DFT results

[r²SCAN shifted to the HSE06 gap] CaC2 (space group I4/mmm): RI at 589 nm (polarization ⊥ c) = 1.86, refractive index for 589 nm light polarised parallel to the c-axis = 2.22; vs expt.: refractive index 1.75 (tetragonal, at 589 nm, 298 K), refractive index 1.75 (tetragonal, at 589 nm, single value)
[HSE06 + spin-orbit coupling] Bi2Cu2O2TeS (space group P4mm, #99): σ_a/τ (undoped, 300 K) = 0.026 ×10¹⁸ per Ω m s, σ_a/τ (undoped, 600 K) = 0.97 ×10¹⁸ per Ω m s, σ_a/τ (undoped, 900 K) = 3.9 ×10¹⁸ per Ω m s, intrinsic electrical conductivity in the c direction divided by the relaxation time at room temperature = 0.0022 ×10¹⁸ per Ω m s, intrinsic electrical conductivity in the c direction divided by the relaxation time at 600 K = 0.056 ×10¹⁸ per Ω m s, intrinsic electrical conductivity in the c direction divided by the relaxation time at 900 K = 0.22 ×10¹⁸ per Ω m s
[r²SCAN+rVV10] Ba2YIn2Bi4 (space group C2/m, #12): average QTAIM charge of Ba = 1.27 e, average QTAIM charge of Y = 1.66 e, average QTAIM charge of In = 0.07 e, average QTAIM charge of Bi = -1.09 e
[DFT-r2SCAN] LaVO4 (space group P21/c): lattice constant a = 6.721 Å, unit-cell parameter b = 7.285 Å, cell length c = 8.395 Å, lattice parameter β = 125.71 degrees; vs expt.: b = 7.281, c = 6.722 Å (monoclinic (monazite type), powder, P21/n setting, XRD reference data, on the paper's own axes)
[r²SCAN+rVV10] InSb2Te (space group P4/mmm, #123): bulk modulus = 57 GPa
[DFT-r2SCAN] TlCu3Se2 (space group C2/m): V_zz(Tl) = -1.62 ×10²¹ V/m², EFG asymmetry parameter η at the Tl site = 0.75
[DFT-r2SCAN] CsCl-type HfPd: Hf 5d projected DOS at the Fermi level (states/eV per Hf atom) = 1.13, Pd 4d projected DOS at the Fermi level (states/eV per Pd atom) = 0.28
[DFT-r2SCAN] Hf3TaFe8 (space group R3m, #160): Hf 5d projected DOS at the Fermi level (states/eV per Hf atom) = 0.39, Ta 5d projected DOS at the Fermi level (states/eV per Ta atom) = 0.65, Fe 3d projected DOS at the Fermi level (states/eV per Fe atom) = 0.40
[r²SCAN + spin-orbit coupling] C9H14ClNO4S2 (space group P-1, #2): spin-splitting energy ΔE (VB) = 0.00 meV, coefficient α of the SOC-induced valence-band spin splitting = 0.00 eV Å, conduction-band spin splitting = 0.00 meV, conduction band spin splitting parameter α_c = 0.00 eV Å
[DFT-r2SCAN] Nb5Fe4P4 (space group I4/m): V_zz(Fe) = 0.96 ×10²¹ V/m², EFG asymmetry parameter η at the Fe site = 0.87, V_zz(P) = 1.44 ×10²¹ V/m², EFG asymmetry parameter η at the P site = 0.89
[r²SCAN+U] Gd2NiO4 (space group I4/mmm): conduction-band density-of-states effective mass = 0.66 m₀, effective conduction band density of states (300 K) = 1.4e+19 per cm³, separation between the lowest conduction band and the next one of the same spin = 0.61 eV, hole effective mass m_p* = 0.97 m₀, density of states effective mass of holes = 3.7 m₀, effective density of states in the valence band at room temperature = 1.8e+20 per cm³
[DFT-r2SCAN] Ca2CdP2 (space group Cmc21, #36), neutral cadmium monovacancy (VCd), Cd-rich: unrelaxed defect formation energy = 2.89 eV, change in total magnetic moment = 0.0 Bohr magnetons
[DFT-r2SCAN] CePaS3 (space group Pnma): modulus of the Ce atomic spin moment with SO coupling = 1.05 Bohr magnetons, modulus of the Pa atomic spin moment with SO coupling = 0.96 Bohr magnetons
[DFT-HSE06] K2ZrNb6Cl18 (space group R-3): theoretical band gap = 0.79 eV
[DFT-HSE06] o-HfO2 (space group Pca21, #29), titanium-on-hafnium substitution (TiHf): 300 K emission peak width (FWHM) for capture of a VBM hole by the -1 charge state = 0.68 eV
[DFT-HSE06] wurtzite-derived ZnSiN2, nitrogen monovacancy (VN), crystallographic site 4a located at 0.11, 0.15, 0.41 (remark: further charges may be stable): (+3/+1) thermodynamic transition level above the valence band edge = 0.88 eV, (+3/+1) thermodynamic transition level below the conduction band edge = 3.95 eV, (+1/0) thermodynamic transition level above the valence band edge = 3.65 eV, (+1/0) thermodynamic transition level below the conduction band edge = 1.18 eV, (0/-1) thermodynamic transition level above the valence band edge = 3.93 eV, (0/-1) thermodynamic transition level below the conduction band edge = 0.90 eV
[r²SCAN+U] MnFe2(PO4)3 (space group Pm): energy offset ΔE to the next same-spin valence band = 0.12 eV
[PET-MAD-S 1.6 (machine-learned potential)] Al3PAsSb (space group P3m1): lowest q = 0 optical phonon frequency ν_opt (minus sign if imaginary) = 59.14 cm^-1, average lattice thermal conductivity at room temperature = 31.39 W/(m K), κ_ph(300 K) perpendicular to the c axis = 36.48 W/(m K), κ_L along the c axis at room temperature = 21.21 W/(m K), average κ_L at room temperature (isotopically pure) = 31.70 W/(m K)
[r²SCAN+rVV10] Bi6US12 (space group R-3): electron occupation of the 3p subshell per sulfur atom = 4.6, VBM-referenced center of mass of the occupied S 3p partial DOS = -1.92 eV
[DFT-r2SCAN] ReOs2GaGe4 (space group Pnn2, #34): total magnetic moment per atom = 0.00 Bohr magnetons per atom
[r²SCAN+U] CuFe2V3O12 (space group P-1): d ln μ/d ln V of the magnetic moment μ = 0.05, bulk modulus of elasticity = 69.8 GPa
[r²SCAN+rVV10] Ba2AsN2 (space group C2/m, #12): electron effective mass = 0.61 m₀
[r²SCAN+rVV10 shifted to the HSE06 gap] CsK2InBr6 (space group R3, #146): refractive index n (λ → ∞) = 1.70, electronic contribution to the dielectric constant = 2.90, refractive index at 589 nm = 1.74, long-wavelength birefringence = 0.004, birefringence value (Δn) at λ = 589 nm = 0.004, ν_d = 27
[DFT-HSE06] Ir3Zn (space group P-6m2), (11-20) surface, 8.2 Å film: DOS near E_F (about ±0.2 eV) = 0.508 states/eV per atom